{"formula": "Al4In2P3Sb3", "sg": "P3m1", "xc": "PET-OMAD-S (machine-learned potential)", "remark": "without LO-TO splitting", "highest phonon wavenumber at q = 0 (without LO–TO splitting) [cm⁻¹]": 425}
{"formula": "Nb4TaCN4", "sg": "P3m1", "xc": "DFT (PBEsol)", "remark": "without LO-TO splitting", "highest phonon wavenumber at q = 0 (without LO–TO splitting) [cm⁻¹]": 685}
{"formula": "GaSbNP", "sg": "P3m1", "xc": "PET-OMAD-S (machine-learned potential)", "remark": "without LO-TO splitting", "highest phonon wavenumber at q = 0 (without LO–TO splitting) [cm⁻¹]": 540}
{"formula": "In2GaPBi2", "sg": "P3m1", "xc": "DFT (r2SCAN)", "remark": "without LO-TO splitting", "highest phonon wavenumber at q = 0 (without LO–TO splitting) [cm⁻¹]": 288}
{"formula": "CaZnGa3", "sg": "I-4m2", "xc": "DFT (PBEsol)", "remark": "without LO-TO splitting", "highest phonon wavenumber at q = 0 (without LO–TO splitting) [cm⁻¹]": 248}
{"formula": "Sc4As3S", "sg": "Cmmm", "xc": "hybrid DFT (HSE06)", "remark": "without LO-TO splitting", "highest phonon wavenumber at q = 0 (without LO–TO splitting) [cm⁻¹]": 294}
{"formula": "Cd4Pd2Y3", "sg": "C2/m", "xc": "PET-OMAD-S (machine-learned potential)", "remark": "without LO-TO splitting", "highest phonon wavenumber at q = 0 (without LO–TO splitting) [cm⁻¹]": 193}
{"formula": "AlInSc2N4", "sg": "P4mm", "xc": "DFT (PBEsol)", "remark": "without LO-TO splitting", "highest phonon wavenumber at q = 0 (without LO–TO splitting) [cm⁻¹]": 734}
{"formula": "SrMgZn2In2", "sg": "P-3m1", "xc": "DFT (PBEsol)", "remark": "without LO-TO splitting", "highest phonon wavenumber at q = 0 (without LO–TO splitting) [cm⁻¹]": 182}
{"formula": "MnCa2S3", "sg": "P-3m1", "xc": "DFT (r2SCAN)", "remark": "not the ground state; without LO-TO splitting", "highest phonon wavenumber at q = 0 (without LO–TO splitting) [cm⁻¹]": 328}
{"formula": "Sr6SiO8", "sg": "Fm-3m", "xc": "DFT (r2SCAN)", "remark": "without LO-TO splitting", "highest phonon wavenumber at q = 0 (without LO–TO splitting) [cm⁻¹]": 536}
{"formula": "WNb", "sg": "Fd-3m", "case": "uniaxially strained by -2% along [001]", "xc": "PET-OMat-S (machine-learned potential)", "remark": "without LO-TO splitting", "highest phonon wavenumber at q = 0 (without LO–TO splitting) [cm⁻¹]": 246}
{"formula": "IrRu2Hf3", "sg": "P4/mmm", "xc": "PET-OMat-S (machine-learned potential)", "remark": "without LO-TO splitting", "highest phonon wavenumber at q = 0 (without LO–TO splitting) [cm⁻¹]": 191}
{"formula": "KHAs2O6", "sg": "P21/c", "xc": "DFT (r2SCAN)", "remark": "without LO-TO splitting", "highest phonon wavenumber at q = 0 (without LO–TO splitting) [cm⁻¹]": 3225}
{"formula": "GaAuSe2O8", "sg": "C2/m", "xc": "hybrid DFT (HSE06)", "remark": "without LO-TO splitting", "highest phonon wavenumber at q = 0 (without LO–TO splitting) [cm⁻¹]": 980}
{"formula": "NaYGeO4", "sg": "Pnma", "xc": "DFT (r2SCAN)", "remark": "without LO-TO splitting", "highest phonon wavenumber at q = 0 (without LO–TO splitting) [cm⁻¹]": 839}
{"formula": "NiAs-type TiS", "case": "(10-10) plane strained biaxially by -1.6%", "xc": "hybrid DFT (HSE06)", "remark": "without LO-TO splitting", "highest phonon wavenumber at q = 0 (without LO–TO splitting) [cm⁻¹]": 371}
{"formula": "ordered Mg0.5Hg0.5Te", "sg": "P-4m2", "case": "(001) plane strained biaxially by -1%", "xc": "DFT (r2SCAN)", "remark": "without LO-TO splitting", "highest phonon wavenumber at q = 0 (without LO–TO splitting) [cm⁻¹]": 255}
{"formula": "3C-SiC", "sg": "F-43m", "case": "+1% biaxial strain parallel to (111), zero out-of-plane strain", "xc": "CAM-B3LYP", "remark": "without LO-TO splitting", "highest phonon wavenumber at q = 0 (without LO–TO splitting) [cm⁻¹]": 812, "lab value": "unstrained SiC (3C (zinc blende), F-43m): highest zone-centre phonon = 797.5 cm⁻¹ (292 K, FTIR reflectance)"}
{"formula": "GaZn4Au", "sg": "P4/mmm", "xc": "PET-OMat-S (machine-learned potential)", "remark": "without LO-TO splitting", "highest phonon wavenumber at q = 0 (without LO–TO splitting) [cm⁻¹]": 203}
{"formula": "InAuNi", "sg": "Imma", "xc": "SevenNet-0 (machine-learned potential)", "remark": "doubtful: it relaxed to a cell whose proportions differ from the given one's by over 8%; without LO-TO splitting", "highest phonon wavenumber at q = 0 (without LO–TO splitting) [cm⁻¹]": 253}
{"formula": "Gd3Sb5O12", "sg": "I-43m", "xc": "DFT (r2SCAN)", "remark": "without LO-TO splitting", "highest phonon wavenumber at q = 0 (without LO–TO splitting) [cm⁻¹]": 680}
{"formula": "ordered Mg0.6Hg0.4Se", "sg": "I-4m2", "xc": "PET-OMAD-S (machine-learned potential)", "remark": "without LO-TO splitting", "highest phonon wavenumber at q = 0 (without LO–TO splitting) [cm⁻¹]": 304}
{"formula": "RuW5", "sg": "Cmmm", "xc": "PET-OMat-S (machine-learned potential)", "remark": "without LO-TO splitting", "highest phonon wavenumber at q = 0 (without LO–TO splitting) [cm⁻¹]": 201}